DFT results

Compound	Space group	Theory	Result	lab value
La2Sn2O7	Fd-3m	HSE06 hybrid DFT	E$_{f}$ -2.64 eV/atom	formation enthalpy -3091 kJ/mol, or -2.912 eV/atom (drop solution calorimetry with the oxides' enthalpies)
Ta4CuGe	P4/mcc	r2SCAN meta-GGA	unscreened Drude plasma energy 3.22 eV; lowest of the three principal unscreened plasma energies 2.57 eV; lowest plasmon energy 19.53 eV; solar absorptance at zero transmittance 45 %; fraction of daylight transmitted by a 10-nm-thick film 18 %; hyperbolic bandwidth 0.00 eV	-